We ran r²SCAN+U+rVV10 on RbTlNiBr4 [P21/m] and found that its V/N is 32.5 Å³/atom.
When Al₂Rh₃Pt₃ [Pmmm, orthorhombic] is calculated with PBEsol, the V/N is 14.0 Å³/atom.
Measurements on unstrained Al2MgO4 (Fd-3m) find a volume of 9.87 Å³/atom (diffraction). When normal spinel Al₂MgO₄ (-0.5% biaxial strain in the (110) plane) is calculated with r²SCAN, the V/N is 9.3 Å³/atom.
We ran r²SCAN on Ti₂MnNa₃S₆ [P1̄, triclinic] and found that its V/N is 18.7 Å³/atom.
We ran r²SCAN on Ta₂TiTe₄ [C2/m, monoclinic] and found that its V/N is 24.4 Å³/atom.
We ran r²SCAN+rVV10 on C₁₃H₁₁CoNO₆ [P1̄, triclinic] and found that its V/N is 9.3 Å³/atom.
When Bi₃Sb₂Se [P3̄m1, trigonal] is calculated with r²SCAN, the V/N is 30.9 Å³/atom.
We ran r²SCAN+U on PuURa₂O₆ [Fm3̄m, cubic] and found that its V/N is 17.9 Å³/atom.
When YMn4Si2 [P42/mnm] is calculated with r²SCAN, the V/N is 16.0 Å³/atom.
We ran r²SCAN on Ba3InAlSi2 [Imm2] and found that its V/N is 32.8 Å³/atom.
When a chemically disordered alloy of Sc₀.₇₅Fe₀.₂₅F₃ [R3̄c, rhombohedral] is calculated with r²SCAN+U, the V/N is 14.9 Å³/atom.
We ran PBEsol on Pt4AlGa3Ge4 [P-43m] (-1% uniaxial strain along [001]) and found that its V/N is 17.5 Å³/atom.
When GeGaAsS [P3m1] is calculated with LDA, the V/N is 22.0 Å³/atom.
We ran SevenNet-0 (machine-learned potential) on Au₃RhHf₂ [P4mm, tetragonal] and found that its V/N is 18.1 Å³/atom.
When Al₂AgMg₆ [P6̄2m, hexagonal] is calculated with r²SCAN, the V/N is 20.1 Å³/atom.
When Pd₄NiFe [Cmmm, orthorhombic] is calculated with r²SCAN, the V/N is 13.8 Å³/atom.